Calculated properties

According to r2SCAN+rVV10, K2Mn2FeS4 (space group Ibam, No. 72) has a density of 3.12 g/cm³ and a cohesive energy of 4.05 eV/atom.
At the r2SCAN+rVV10 level, CoV3O6 (space group R3, No. 146) shows a formation energy of -2.4 eV/atom.
According to GFN1-xTB (tight binding), ordered W0.25Mo0.75S2 (space group Cm, No. 8) (remark: doubtful: it relaxed to a cell whose proportions differ from the given one's by over 8%) has a hole mass (harmonic mean over directions) of 0.879 m_e.
According to r2SCAN meta-GGA, Ca3Ga2P4 (space group Pnnm) has a formation energy of -1.1 eV/atom.
At the PET-OMAD-S (machine-learned potential) level, rock salt ZrN ((001)-plane biaxial strain: +1.2%) shows a volume of 12 Å³/atom. When unstrained ZrN (Fm-3m) is measured, the volume is 11.99 Å³/atom (diffraction).
According to HSE (33% exact exchange), Mg/In co-doped cubic GaN (10^15 cm⁻³ Mg, 10^19 cm⁻³ In) annealed at 1020 °C after growth at 1020 °C, anion share 1 and a hydrogen pressure of 10^0 bar (remark: hydrogen from H2 or its compound with the anion, whichever gives it the lower chemical potential) has an acceptor level of 0.351 eV.
According to HSE06@PBE, rock salt NaBr (+2% [001] uniaxial strain, lateral dimensions fixed) has a calculated smallest direct gap of 5.234 eV. Measurements on unstrained NaBr (rock-salt, Fm-3m) find a band gap of 7.5 eV (approximate).
According to DFT (PBE), alpha-Sn (space group Fd-3m, No. 227) ((001)-plane biaxial strain: +1%) has a lowest optical phonon at the zone centre (negative if imaginary) of 179.2 cm⁻¹.
At the r2SCAN meta-GGA level, PtB2S4 (space group I4/m, No. 87) shows a net magnetic moment of 0.0 μB/atom.
According to PET-MAD-S 1.6 (machine-learned potential), TiWRuC (space group P-6m2) has a volume of 13 Å³/atom.
According to DFT (PBE), LuSF (space group P4/nmm, No. 129) has a density of 7.99 g/cm³, an energy above competing phases of 49 meV/atom and a cohesive energy of 5.66 eV/atom. Experiment gives LuSF (hexagonal β, P63/mmc) a density of 6.73 g/cm³ (X-ray density).
At the r2SCAN+rVV10 level, ordered Sc0.5In0.5N (space group R3m, No. 160) shows a hole mass (harmonic mean over directions) of 0.920 m_e.
At the WC level, RuO2 (space group P42/mnm, No. 136) (+0.5% uniaxial deformation along [001]) shows a volume of 10 Å³/atom. When unstrained RuO2 (P42/mnm) is measured, the volume is 10.45 Å³/atom (diffraction).
According to r2SCAN+rVV10, from the elastic constants, CaIBr (space group Pnma, No. 62) has a longitudinal sound speed of a polycrystal of 2.96 km/s, a shear sound speed of a polycrystal of 1.60 km/s and a Debye temperature from the elastic constants of 160 K.
According to HSE06 hybrid DFT, K4NiSn4 (space group P42/n, No. 86) has a calculated band gap of 0.6 eV.
At the r2SCAN meta-GGA level, LiMgGa (space group P-3m1) shows a formation energy of -0.2 eV/atom.